r2SCAN with independent particles and HSE06's gap, at long wavelengths predicts that Hg2Ge2O5 (C2) has a static birefringence Δn (IPA) of 0.337 and a static refractive index in the independent-particle approximation of 1.96. PET-OMat-S (machine-learned potential) gives O3-NaRhO2 (R-3m) (-3% biaxial strain in the (0001) plane) a lattice thermal conductivity (κ$_{xx}$ + κ$_{yy}$ + κ$_{zz}$)/3 at room temperature of 31.16 W/mK, a lattice thermal conductivity perpendicular to the c axis at room temperature of 43.30 W/mK, a lattice thermal conductivity parallel to c (300 K) of 6.886 W/mK and a directionally averaged lattice thermal conductivity at room temperature without isotope scattering of 31.20 W/mK. r²SCAN predicts that K$_{2}$RuNbO$_{6}$ (#42) has a theoretical density of 4.59 g cm⁻³ and an energy of cohesion of 5.15 eV atom⁻¹. anisotropic Eliashberg theory in PBEsol predicts that OsHg$_{3}$ (#221) has a superconducting transition temperature from anisotropic Eliashberg theory of 0.0 K. GGA-PBE predicts that Li2AgSn (Fm-3m) has a cell volume per atom of 17.4 A^3/atom. Measurements on it find a volume of 17.68 Å³/atom (diffraction). r2SCAN+rVV10 gives Li2Y2S3 (R-3m) a calculated energy gap of 0.00 eV. derived from HSE06 under pressure (with r2SCAN's cells and pressures) predicts that K$_{2}$AgBi (#63) has a magnitude of the HSE06 bandgap deformation potential a$_{V}$ of 3.48 eV. PET-OMAD-S+D3(BJ) (machine-learned potential) gives a sheet of SnSSe (P21/m) (1 layer) a cleavage energy E$_{cl}$ of 0.53 J/m2. r²SCAN predicts that Zn$_{2}$Th$_{5}$As$_{2}$N$_{6}$ (#164) has a total magnetic moment per atom of 0.00 μB per atom. r2SCAN+D4 predicts that BiAl2Te2 (P-3m1) has a formation energy from the elements of -0.33 eV atom⁻¹. r²SCAN predicts that HfTiO$_{4}$ (#4) (+3% axial strain in the [001] direction) has an E$_{strain}$ of 6.772 meV/atom and a longitudinal stress in uniaxial tension (+) or compression (−) of 7.422 GPa. DFT-LDA predicts that Lu$_{2}$ScAu$_{2}$ (#127) has a formation energy from the elements of -0.71 eV atom⁻¹. DFT-LDA predicts that Zn2SSe (P3m1) (+1.6% biaxial strain in the (0001) plane, other dimensions held) has a calculated minimum direct band gap of 1.276 eV. r²SCAN predicts that NaZnBeF5 (C2/c) has a cell volume per atom of 11.4 A^3/atom. DFT-LDA predicts that Nb has a B$_{0}$ of 190 GPa. In experiments on Nb (Im-3m), the bulk modulus is 170.2 GPa (298 K, isothermal). revTPSS gives GaAl$_{2}$BN$_{4}$ (#121) (-0.8% (100) biaxial strain) an effective mass of electrons of 0.39 m0.